First-principles data

hexagonal SnNi3 / PBEsol+DMFT / electronic specific heat coefficient 7.092 mJ/(mol K²); vs measured: Sommerfeld coefficient 9 mJ/(mol K²) (from the heat capacity, on a polycrystal)
cubic RuCrTa2 [Fm-3m] / PBEsol+DMFT / electronic specific heat coefficient 3.420 mJ/(mol K²)
CoIn2, (101) film, about 8 Å thick / PBEsol+DMFT / electronic specific heat coefficient 12.222 mJ/(mol K²)
hexagonal Sn2AuNi3 [P6/mmm] / PBEsol+DMFT / electronic specific heat coefficient 10.770 mJ/(mol K²)
orthorhombic Co3FeB4 [Cmc2_1] / PBEsol+DMFT / electronic specific heat coefficient 24.696 mJ/(mol K²)
tetragonal Co3V2 [I4/mmm], under 8 GPa / PBEsol+DMFT / electronic specific heat coefficient 33.270 mJ/(mol K²)
orthorhombic TiHfGe [Fmmm] / PBEsol+DMFT / electronic specific heat coefficient 8.322 mJ/(mol K²)
orthorhombic SnCo2Zr2 [Cmmm] / PBEsol+DMFT / electronic specific heat coefficient 12.160 mJ/(mol K²)
Ti2VSn2S10 [C2/m], sheet, 1 layer / PBEsol+DMFT / electronic specific heat coefficient 42.64 mJ/(mol K²)
tetragonal NbHf4N4 [I4/m] / PBEsol+DMFT / electronic specific heat coefficient 7.155 mJ/(mol K²)
tetragonal Ni2PtCo [P4/mmm] / PBEsol+DMFT / electronic specific heat coefficient 60.88 mJ/(mol K²)
hexagonal Mo3Ta4 [P6/mmm] / PBEsol+DMFT / electronic specific heat coefficient 17.416 mJ/(mol K²)
rhombohedral RuKO3 [R-3] / PBEsol+DMFT / electronic specific heat coefficient 7.180 mJ/(mol K²)
monoclinic Al2Au2TiZr [C2/m] / PBEsol+DMFT / electronic specific heat coefficient 20.964 mJ/(mol K²)
rhombohedral Ti2MgC [R-3m], [11-20], [0001] shear strain component = +5.4% / PBEsol+DMFT / electronic specific heat coefficient 4.604 mJ/(mol K²)
Cr3NiP4 [Cc] / PBEsol+DMFT / electronic specific heat coefficient 26.304 mJ/(mol K²)
rhombohedral VS2 [R-3m], biaxial ε∥ = +0.8%, (0001) plane / PBEsol+DMFT / electronic specific heat coefficient 9.150 mJ/(mol K²)
SrNiZnGa [R3m], on the lattice of SrAgZnGa / PBEsol+DMFT / electronic specific heat coefficient 7.268 mJ/(mol K²)
tetragonal AuRhSr2N [P4/mmm] / PBEsol+DMFT / electronic specific heat coefficient 4.245 mJ/(mol K²)
Ti2InGe [P4/mmm] / PBEsol+DMFT / electronic specific heat coefficient 5.600 mJ/(mol K²)
Nb4O5 [P42/nmc] / PBEsol+DMFT / electronic specific heat coefficient 4.743 mJ/(mol K²)
orthorhombic Mg3AuRh4 [Cmmm] / PBEsol+DMFT / electronic specific heat coefficient 25.592 mJ/(mol K²)
tetragonal ZnTiSc2N [P4/mmm] / PBEsol+DMFT / electronic specific heat coefficient 6.375 mJ/(mol K²)
tetragonal Zn2Rh4HfMg [P4/mmm] / PBEsol+DMFT / electronic specific heat coefficient 6.992 mJ/(mol K²)
tetragonal MnH2 [I4/mmm], under 10 GPa / PBEsol+DMFT (remark: not the ground state) / electronic specific heat coefficient 13.551 mJ/(mol K²)
tetragonal InTiSc2O [P4/mmm] / PBEsol+DMFT / electronic specific heat coefficient 14.825 mJ/(mol K²)
rhombohedral Ir3Fe2 [R-3m] / PBEsol+DMFT / electronic specific heat coefficient 58.25 mJ/(mol K²)
GaNi2P, (010)-oriented slab, thickness ≈ 8 Å, indices referred to the ordered cell, As substituted for the outermost P / PBEsol+DMFT / electronic specific heat coefficient 5.100 mJ/(mol K²)
rhombohedral Ga4Rh2Sc [R-3m] / PBEsol+DMFT / electronic specific heat coefficient 8.981 mJ/(mol K²)
orthorhombic Al3ZnRu2 [Cmmm], same cell size and shape as Ru2AuAl3 / PBEsol+DMFT / electronic specific heat coefficient 5.970 mJ/(mol K²)
rhombohedral NbTa [R-3m] / PBEsol+DMFT / electronic specific heat coefficient 4.110 mJ/(mol K²); vs measured: Nb0.5Ta0.5 (alloy, Im-3m): Sommerfeld coefficient 6.53 mJ/(mol K²)
monoclinic NiPd2Si4 [C2/m], under uniaxial strain of +0.8% in the [100] direction / PBEsol+DMFT / electronic specific heat coefficient 5.530 mJ/(mol K²)